Simulation summary

According to r²SCAN, CsIn₃O₅ (Pnma) has a mean phonon frequency (Cs) of 77 cm-1, a mean phonon frequency (In) of 167 cm-1 and a mean phonon frequency (O) of 394 cm-1.

At the r²SCAN level, Ta₃Nb (P4/mmm) shows an interband ε2 (0.5 eV) of 12, an interband ε2 (0.75 eV) of 5.9, an interband ε2 (1 eV) of 6.4, an interband ε2 (1.25 eV) of 7.9, an interband ε2 (1.5 eV) of 7.9 and an interband ε2 (2 eV) of 7.1.

According to r2SCAN+rVV10, amorphous Se₀.₅₂As₀.₄₈ (remark: a learned potential made the glass) has a density of 4.47 g/cm³.

According to HSE06, S incorporated on the O sublattice complexed with S incorporated on the O sublattice in wurtzite zinc monoxide (P6₃mc) has a binding energy (positive if they attract) (Fermi level at mid-gap) of -0.07 eV, a binding energy (positive if they attract) (Fermi level at the conduction band's bottom) of -0.07 eV and a binding energy (positive if they attract) (between neutral defects) of -0.07 eV.

According to v2-sregTM, MgLi2SnTe4 (I-4) has a hole mass (harmonic mean over directions) of 0.456 m_e.

According to r²SCAN, Rb2CoF4 (I4/mmm) (no spin) has a calculated band gap of 0.00 eV.

According to LDA, LiAlS₂O₈ (C2/m) (remark: doubtful: it includes the strain energy of another functional's geometry) has a formation energy of -2.21 eV/atom.

At the r²SCAN level, CaNi₂GeAs (I4mm) shows a field gradient Vzz (As) of 11.5 ×10²¹ V/m², a field gradient's asymmetry (As) of 0.00, a quadrupole coupling size (As) of 86.2 MHz and a highest NQR line (As) of 43.1 MHz.

At the r2SCAN with HSE06 band edges level, F on O's site in β-AgVO3 (Cm) (site 2a at 0.29 0 0.62, in equilibrium with the phases into which the crystal would decompose) (remark: further charges may be stable) shows a formation energy with Fermi level at valence band top (charge +1) of -1.16 eV and a formation energy with Fermi level at valence band top (charge 0) of 0.44 eV.

At the r²SCAN level, Ba₂TiTaS₆ (R-3m) shows a hole mass (in the ab plane) of 1.1 m_e and a hole mass (along c) of 7.1 m_e.

At the HSE06 level, W on In's site next to interstitial H in InGaZnO4 (P2/m) (an ordered alloy) (remark: W_In–H_i(+4) may not be converged; shallow levels aren't counted) shows a highest stable charge of 4 e.

At the r2SCAN+U+rVV10 level, manganese dibromide (MnBr₂) (P-3m1) shows a vibrational free energy (50 K) of 22 meV/atom, a vibrational free energy (100 K) of 16 meV/atom, a vibrational free energy (200 K) of -10 meV/atom, a vibrational free energy (298 K) of -48 meV/atom, a vibrational free energy (600 K) of -206 meV/atom and a vibrational free energy (1000 K) of -477 meV/atom.

According to r²SCAN, the (112) surface of Ba3Sn2O7 (I4/mmm) (ending in Ba (out of BaO) over O (out of BaO) and 2 O) has a surface energy of 1.38 J/m2.

At the r²SCAN level, TiPd5Cu2 (I4/mmm) shows a plasma frequency of 2.70 eV, a rms Fermi velocity of 3.77 ×10⁵ m/s, a resistivity times mean free path of 31.9 ×10⁻¹⁶ Ω m², a lowest plasma frequency of 2.37 eV, a highest plasma frequency of 3.26 eV and a resistivity times mean free path along best axis of 25.0 ×10⁻¹⁶ Ω m².

At the r²SCAN level, PtCu₄Au (Immm) shows a permittivity at 633 nm (ε1) of -9.5 and a permittivity at 633 nm (ε2) of 23.

At the r2SCAN+rVV10 level, amorphous Ta₀.₅₂Ti₀.₂₁Ge₀.₂Nb₀.₀₇Ox (remark: a learned potential made the glass) shows a density of 5.89 g/cm³.

At the GGA-PBEsol level, SnPd₂Cu (P4/mmm) shows a calculated band gap of 0.00 eV.

At the HSE06 with r2SCAN's spin-orbit shift level, WTeS on PtSeS shows a calculated lower sheet's gap of 2.11 eV and a calculated upper sheet's gap of 1.65 eV.

At the HSE06 level, Sc₄S (R-3m) (P = 1 GPa) (remark: without LO-TO splitting) shows a highest zone-center phonon of 347 cm-1.

At the r²SCAN level, Sc₅Si₂Sb₂ (Cmce) shows a resistivity times mean free path along worst axis of 48.7 ×10⁻¹⁶ Ω m².

According to r²SCAN, Mg on Hf's site next to Sc on Hf's site in HfZrO4 (Pc) (an ordered alloy) (remark: the host may rearrange around Mg_Hf–Sc_Hf(0); the host may rearrange around Mg_Hf(+1); a lower state of Mg_Hf(+1) may be missing) has a binding energy (positive if they attract) (Mg_Hf(+1) + Sc_Hf(-1) → Mg_Hf–Sc_Hf(0)) of 1.01 eV.

According to RPBE, palmierite-type tristrontium phosphate has an isotropic shear modulus of 24.7 GPa, an isotropic Young's modulus of 65.7 GPa, an isotropic Poisson's ratio of 0.330, an elastic constant C11 of 109 GPa, an elastic constant C12 of 55.4 GPa and an elastic constant C13 of 31.7 GPa.

According to r²SCAN, MgIn₁₁ (P4/mmm) has an interband ε2 (0.5 eV) of 181, an interband ε2 (0.75 eV) of 84, an interband ε2 (1 eV) of 67, an interband ε2 (1.25 eV) of 44, an interband ε2 (1.5 eV) of 34 and an interband ε2 (2 eV) of 14.

According to r²SCAN, the (100) surface of TiNbSbO6 (Cc) (remark: may be polar) has a surface energy of 1.45 J/m2.

At the r2SCAN+rVV10 level, cubic cesium hexabromostannate(IV) shows a calculated band gap of 1.66 eV.

At the r²SCAN level, YPt₂In (P6₃/mmc) shows an absorption of a small sphere in water (400 to 700 nm) of 22 μm²/μm³ and an absorption of a small sphere in water (700 to 1350 nm) of 5.8 μm²/μm³.

According to r2SCAN+rVV10, rhombohedral Al4C3 (R-3m) has a volume of 11.4 Å³/atom. In the lab, it shows a volume of 11.42 Å³/atom (diffraction).

At the r2SCAN+rVV10 level, CaLaBi (I4/mmm) shows a states at Fermi level with spin-orbit coupling of 0.47 per eV per atom.

At the r2SCAN+rVV10 level, Cs₃AcBi₂O₆ (P-3m1) shows an electron mass (in the ab plane) of 1.1 m_e and an electron mass (along c) of 3.6 m_e.

According to r2SCAN+rVV10, BaPb₂(CO₃)₂F₂ (R-3m) (remark: without LO-TO splitting) has a highest zone-center phonon of 1444 cm-1.

According to r²SCAN, a neutral N-site vacancy in MgGa₂SnN₄ (Pc) (N-rich) has a formation energy of 2.59 eV.

At the r²SCAN level, Y₃Fe₂Si₃ (Cmcm) shows a states at the Fermi level per eV per atom of its element (Y 4d) of 0.35, a states at the Fermi level per eV per atom of its element (Fe 3d) of 0.76 and a states at the Fermi level per eV per atom of its element (Si 3p) of 0.079.